Q: What does r2SCAN give for the silver copper fluoride AgCu3F7 (space group P-1, triclinic)?
A: The isochoric heat capacity CV at T = 50 K is 64 J/(mol K), the isochoric heat capacity CV at T = 100 K is 132 J/(mol K), the isochoric heat capacity CV at T = 200 K is 208 J/(mol K), the isochoric heat capacity CV at T = 298 K is 239 J/(mol K), the isochoric heat capacity CV at T = 600 K is 264 J/(mol K) and the isochoric heat capacity CV at T = 1000 K is 271 J/(mol K).

Task: estimate the r2SCAN result for the potassium terbium copper sulfide KTb2CuS4 (space group Cmcm, orthorhombic).
Answer: isochoric heat capacity CV at T = 50 K 59.2 J/(mol K), isochoric heat capacity CV at T = 100 K 122.4 J/(mol K), isochoric heat capacity CV at T = 200 K 172.0 J/(mol K), isochoric heat capacity CV at T = 298 K 186.4 J/(mol K), isochoric heat capacity CV at T = 600 K 196.0 J/(mol K) and isochoric heat capacity CV at T = 1000 K 198.4 J/(mol K)

Q: What does r2SCAN give for the Mn-V-Ga compound Mn2VGa (space group Fm-3m, cubic)?
A: The isochoric heat capacity CV at T = 50 K is 19.6 J/(mol K), the isochoric heat capacity CV at T = 100 K is 56.8 J/(mol K), the isochoric heat capacity CV at T = 200 K is 85.2 J/(mol K), the isochoric heat capacity CV at T = 298 K is 92.8 J/(mol K), the isochoric heat capacity CV at T = 600 K is 98.0 J/(mol K) and the isochoric heat capacity CV at T = 1000 K is 99.2 J/(mol K).

Task: estimate the r2SCAN result for Ba7Pd(BO3)6 (space group R-3, rhombohedral).
Answer: isochoric heat capacity CV at T = 50 K 138 J/(mol K), isochoric heat capacity CV at T = 100 K 291 J/(mol K), isochoric heat capacity CV at T = 200 K 458 J/(mol K), isochoric heat capacity CV at T = 298 K 554 J/(mol K), isochoric heat capacity CV at T = 600 K 698 J/(mol K) and isochoric heat capacity CV at T = 1000 K 755 J/(mol K)

Task: estimate the r2SCAN result for enargite-type copper selenophosphate (Cu3PSe4).
Answer: isochoric heat capacity CV at T = 50 K 67.2 J/(mol K), isochoric heat capacity CV at T = 100 K 129.6 J/(mol K), isochoric heat capacity CV at T = 200 K 174.4 J/(mol K), isochoric heat capacity CV at T = 298 K 187.2 J/(mol K), isochoric heat capacity CV at T = 600 K 196.0 J/(mol K) and isochoric heat capacity CV at T = 1000 K 198.4 J/(mol K)

Q: What does r2SCAN give for Ba6SrZr(BO3)6 (space group R-3, rhombohedral)?
A: The isochoric heat capacity CV at T = 50 K is 134 J/(mol K), the isochoric heat capacity CV at T = 100 K is 298 J/(mol K), the isochoric heat capacity CV at T = 200 K is 464 J/(mol K), the isochoric heat capacity CV at T = 298 K is 557 J/(mol K), the isochoric heat capacity CV at T = 600 K is 698 J/(mol K) and the isochoric heat capacity CV at T = 1000 K is 755 J/(mol K).

Q: What does r2SCAN+U give for Fe3F8·2H2O (space group P-1, triclinic)?
A: The isochoric heat capacity CV at T = 50 K is 54 J/(mol K), the isochoric heat capacity CV at T = 100 K is 143 J/(mol K), the isochoric heat capacity CV at T = 200 K is 252 J/(mol K), the isochoric heat capacity CV at T = 298 K is 304 J/(mol K), the isochoric heat capacity CV at T = 600 K is 359 J/(mol K) and the isochoric heat capacity CV at T = 1000 K is 382 J/(mol K).

Task: estimate the r2SCAN result for NaCuO2 (sodium cuprate(III)) (space group C2/m, monoclinic).
Answer: isochoric heat capacity CV at T = 50 K 10.8 J/(mol K), isochoric heat capacity CV at T = 100 K 33.2 J/(mol K), isochoric heat capacity CV at T = 200 K 62.4 J/(mol K), isochoric heat capacity CV at T = 298 K 77.2 J/(mol K), isochoric heat capacity CV at T = 600 K 92.8 J/(mol K) and isochoric heat capacity CV at T = 1000 K 97.2 J/(mol K)

Task: estimate the r2SCAN+U result for MgMnSi2O6 (space group C2/c).
Answer: isochoric heat capacity CV at T = 50 K 18 J/(mol K), isochoric heat capacity CV at T = 100 K 60 J/(mol K), isochoric heat capacity CV at T = 200 K 127 J/(mol K), isochoric heat capacity CV at T = 298 K 166 J/(mol K), isochoric heat capacity CV at T = 600 K 218 J/(mol K) and isochoric heat capacity CV at T = 1000 K 237 J/(mol K)

Q: What does r2SCAN+rVV10 give for HgC4N2H4Cl2 (space group C2/m)?
A: The isochoric heat capacity CV at T = 50 K is 56 J/(mol K), the isochoric heat capacity CV at T = 100 K is 98 J/(mol K), the isochoric heat capacity CV at T = 200 K is 131 J/(mol K), the isochoric heat capacity CV at T = 298 K is 159 J/(mol K), the isochoric heat capacity CV at T = 600 K is 225 J/(mol K) and the isochoric heat capacity CV at T = 1000 K is 268 J/(mol K).

Q: What does r2SCAN give for BaTeO4 (barium tellurate) (space group P21/c, monoclinic)?
A: The isochoric heat capacity CV at T = 50 K is 27.0 J/(mol K), the isochoric heat capacity CV at T = 100 K is 55.2 J/(mol K), the isochoric heat capacity CV at T = 200 K is 92.4 J/(mol K), the isochoric heat capacity CV at T = 298 K is 114.6 J/(mol K), the isochoric heat capacity CV at T = 600 K is 138.6 J/(mol K) and the isochoric heat capacity CV at T = 1000 K is 145.2 J/(mol K).

Task: estimate the r2SCAN result for natroxalate (sodium ethanedioate) (Na2C2O4).
Answer: isochoric heat capacity CV at T = 50 K 26.4 J/(mol K), isochoric heat capacity CV at T = 100 K 68.8 J/(mol K), isochoric heat capacity CV at T = 200 K 110.4 J/(mol K), isochoric heat capacity CV at T = 298 K 132.0 J/(mol K), isochoric heat capacity CV at T = 600 K 166.4 J/(mol K) and isochoric heat capacity CV at T = 1000 K 184.0 J/(mol K)
Measurements on it find a heat capacity of 130 J/(mol K) (281 K, quoted from the NIST WebBook).

Task: estimate the r2SCAN+rVV10 result for monoclinic trilead bis(orthophosphate) (Pb3(PO4)2) (space group C2/c, monoclinic).
Answer: isochoric heat capacity CV at T = 50 K 79 J/(mol K), isochoric heat capacity CV at T = 100 K 136 J/(mol K), isochoric heat capacity CV at T = 200 K 198 J/(mol K), isochoric heat capacity CV at T = 298 K 235 J/(mol K), isochoric heat capacity CV at T = 600 K 290 J/(mol K) and isochoric heat capacity CV at T = 1000 K 311 J/(mol K)
Measurements on it find a heat capacity of 61.25 cal/(mol K) (298 K).

Task: estimate the r2SCAN+rVV10 result for paraelectric antimony sulphoiodide (SbSI).
Answer: isochoric heat capacity CV at T = 50 K 34.8 J/(mol K), isochoric heat capacity CV at T = 100 K 54.0 J/(mol K), isochoric heat capacity CV at T = 200 K 67.5 J/(mol K), isochoric heat capacity CV at T = 298 K 71.1 J/(mol K), isochoric heat capacity CV at T = 600 K 73.8 J/(mol K) and isochoric heat capacity CV at T = 1000 K 74.4 J/(mol K)
Experiment gives SbSI (phase not stated) a heat capacity of 81.3 J/(mol K) (300 K).

Q: What does r2SCAN+rVV10 give for (H3O)CdCl3 (space group Pnma)?
A: The isochoric heat capacity CV at T = 50 K is 48.0 J/(mol K), the isochoric heat capacity CV at T = 100 K is 87.2 J/(mol K), the isochoric heat capacity CV at T = 200 K is 122.4 J/(mol K), the isochoric heat capacity CV at T = 298 K is 136.0 J/(mol K), the isochoric heat capacity CV at T = 600 K is 156.0 J/(mol K) and the isochoric heat capacity CV at T = 1000 K is 172.0 J/(mol K).

Q: What does r2SCAN give for V8C7 (space group P4332)?
A: The isochoric heat capacity CV at T = 50 K is 10 J/(mol K), the isochoric heat capacity CV at T = 100 K is 68 J/(mol K), the isochoric heat capacity CV at T = 200 K is 182 J/(mol K), the isochoric heat capacity CV at T = 298 K is 253 J/(mol K), the isochoric heat capacity CV at T = 600 K is 334 J/(mol K) and the isochoric heat capacity CV at T = 1000 K is 358 J/(mol K).